DFT results

Task: estimate the HSE06+D3 result for β-gallium telluride.
Answer: formation energy from the elements -0.39 eV per atom
As measured, GaTe (C2/m) has a formation enthalpy of -78.8 kJ/mol, or -0.40835 eV/atom (298 K, calorimetry).

Q: What does r2SCAN+rVV10 give for tetragonal hafnium silicon selenide [P4/nmm]?
A: The integrated solar absorptance A_sol of an optically flat surface is 53 %, the −Re(ε)/Im(ε) at a wavelength of 633 nm is 0.00, the reflectivity at 633 nm is 38 % and the daylight transmission through a film of thickness 10 nm is 35 %.

Q: What does HSE06@PBE give for cubic Li8SeO3 [Pm-3m]?
A: The calculated energy gap is 4.05 eV.

Task: estimate the DFT-PBEsol result for tetragonal Ti3NbSb2 [P-4m2].
Answer: formation energy from the elements -0.47 eV per atom

Task: estimate the PET-OMAD-S+D3(BJ) (machine-learned potential) result for tetragonal Zn2STe [P-4m2].
Answer: atomic volume 22.6 Å³/atom

Q: What does DFT (r2SCAN) give for tetragonal LuZr5Ga4 [P4/m]?
A: The net magnetization is 0.08 μB per atom.

Task: estimate the r2SCAN+rVV10 result for CsMoI4 [R3m].
Answer: net magnetization 0.00 μB per atom

Task: estimate the PBE0@PBE result for rhombohedral NaSbTe2 [R-3m].
Answer: calculated energy gap 1.77 eV
In experiments on NaSbTe2 (alloy, Fm-3m), the band gap is 0.47 eV.

Task: estimate the SevenNet-0 (machine-learned potential) result for orthorhombic Hf2VRu3Si3 [Amm2].
Answer: lowest optical phonon frequency at Γ (imaginary shown as negative) 85.27 cm^-1

Task: estimate the PBEsol with the coupling to phonons result for MoSi2-type Zr2Pd.
Answer: Sommerfeld constant γ 6.21 mJ/(mol K²)

Task: estimate the r2SCAN+rVV10 result for tetragonal MnRhPdIn [I-4m2].
Answer: ρ 10.19 g/cm^3, signed distance to the hull of all other phases (positive above) -8 meV per atom, cohesive energy Ec 4.66 eV per atom and density of states at the Fermi energy 0.16 per eV per atom

Q: What does PBE0 give for tetragonal BaCu2Se2 [I4/mmm]?
A: The calculated energy gap is 1.91 eV.
Experiment gives BaCu2Se2 (Pnma) a band gap of 1.63 eV (diffuse reflectance).